First-principles data

crystal & space group & system & theory & result & lab value \\
\hline
CeRu4Sb12 & Im-3 & - & r²SCAN & B_0 103 GPa & bulk modulus 96.6 GPa (filled skutterudite, single crystal, 4.2 K, ultrasonic phase comparison) \\
magnesium indium aluminum telluride MgInAlTe4 & I-4, #82 & - & HSE & calculated E_g (direct) 2.38 eV; calculated energy gap including spin-orbit interaction 1.90 eV; calculated minimum direct band gap with spin-orbit coupling 2.08 eV & - \\
beta-K2SO4-type Cs2SeO4 & - & - & r²SCAN & elastic constant C44 10.6 GPa; elastic constant C55 12.7 GPa; elastic constant C66 12.0 GPa & - \\
Sr3LaP3 & P213 & (100) surface, ending in half a plane of P over SrLa & r2SCAN+rVV10 & occupied surface-state level above the bulk VBM 0.12 eV; bulk CBM minus lowest unoccupied surface-state energy 0.12 eV; mean tensile surface stress (τ_11 + τ_22)/2 0.4 N/m & - \\
In4Al2P3Sb3 & P3m1 & -0.8% uniaxial strain along [11-20] & r²SCAN & lowest zone-center optical phonon frequency (negative if imaginary) 27.59 cm-1 & - \\
Ru-Co compound Ru7Co & Fm-3m, #225 & -1.6% biaxial strain in the (001) plane & HSE12 & calculated bandgap energy 0.00 eV & - \\
Pu-Rh-Pd-Au compound PuRhPdAu & Pmmm, #47 & - & r²SCAN & bulk resistivity times mean free path along the axis where the product is largest 37.6 ×10⁻¹⁶ Ω m² & - \\
Sr3Se2S & P-3m1 & electrons & r2SCAN + SOC & (PF/τ)_max (300 K) 10 ×10¹⁰ W/(m K² s); (PF/τ)_max (600 K) 29 ×10¹⁰ W/(m K² s); (PF/τ)_max (900 K) 52 ×10¹⁰ W/(m K² s) & - \\
potassium tin fluoride KSnF5 & C2/c, #15 & - & r²SCAN & Bader volume averaged over K sites 20.1 Å^3; Bader volume averaged over Sn sites 9.4 Å^3; Bader volume averaged over F sites 17.5 Å^3 & - \\
NdTaO4 & P2/c & - & r²SCAN & r.m.s. amplitude of vibration of oxygen parallel to the a axis at 298 K 0.078 Å; rms vibrational amplitude of O in the b direction at 298 K 0.079 Å; r.m.s. amplitude of thermal vibration of O along the c-axis at T = 298 K 0.080 Å & - \\
strontium calcium zinc phosphide SrCaZnP2 & Cmc21, #36 & Li-on-Ca substitution (LiCa) & HSE & charge-state transition level (-/0) referenced to the VBM 0.02 eV; charge-state transition level (-/0) under the CBM 0.98 eV & - \\
In2MoO4(TeO3)2 & P21/c & In vacancy, site 4e at 0.18 0.74 0.13 & r2SCAN+rVV10 with HSE06 band edges & charge-state transition level (-/+) referenced to the VBM 1.71 eV; charge-state transition level (-/+) under the CBM 2.21 eV; charge-state transition level (3-/-) referenced to the VBM 1.83 eV; charge-state transition level (3-/-) under the CBM 2.09 eV & - \\